Calculated properties

Li2ZnGe in F-43m by PET-OMAD-S (machine-learned potential) => longitudinal speed of sound in a polycrystal 4.583 km/s, transverse speed of sound in a polycrystal 2.688 km/s, elastic Debye temperature 368.1 K
As4 S4 in No. 121 by r2SCAN+D4 => volume 26.6 Å³ per atom [lab value: As4 S4 (P21/c): volume 25.00 Å³/atom (293 K, diffraction)]
rhombohedral BaTiO3 in No. 160, (0001)-plane biaxial strain: +1.6% by DFT-LDA => energy relative to the unstrained cell 7.119 meV/atom, mean in-plane stress, positive in tension 5.650 GPa
PtO2, sheet, two layers, turned 180°, O over a deeper O by SevenNet-0+D3(BJ) (machine-learned potential) => binding energy of the two layers 0.360 J/m²